Measured properties

- K3ReC4N4O2 (P-1, Z = 1, diffraction): conventional cell volume (measured) 268.9 Å³